DFT results

crystal & symmetry & system & theory & volume [Å^3/atom] & measured \\
\hline
triclinic V3Fe3Sn4 & P-1, triclinic & - & r2SCAN meta-GGA & 17.5 & - \\
TaB & Cmcm & - & optB88-vdW & 11.3 & volume = 11.21 Å³/atom (diffraction) \\
triclinic Ga3NPSb & P1, triclinic & - & SG4 & 18.8 & - \\
W2Mo2SeTe7 & P3m1 & +2% uniaxial strain along [1-100] & rev-vdW-DF2 & 25.1 & - \\
monoclinic Pd4CuIn & C2/m, monoclinic & - & r2SCAN meta-GGA & 15.1 & - \\
trigonal Nb3Ru3Ge2Si & P31m, trigonal & - & r2SCAN meta-GGA & 15.2 & - \\
orthorhombic La3RhGa2 & Pnma, orthorhombic & - & r2SCAN meta-GGA & 27.4 & - \\
monoclinic Ti5NbC6 & C2/m, monoclinic & - & r2SCAN meta-GGA & 10.3 & - \\
hexagonal LiTmTa5 & P63/mmc, hexagonal & - & r2SCAN meta-GGA & 18.7 & - \\
orthorhombic Mg3Hf2TiIr3Al3 & Imm2, orthorhombic & -0.75% biaxial strain in the (001) plane & r2SCAN meta-GGA & 15.8 & - \\
orthorhombic SnO2 & Pnma, orthorhombic & - & r2SCAN+rVV10 & 11.5 & SnO2 (P42/mnm): volume = 11.92 Å³/atom (diffraction) \\
CuYIn & P63/mmc & - & GGA-PBEsol & 20.8 & - \\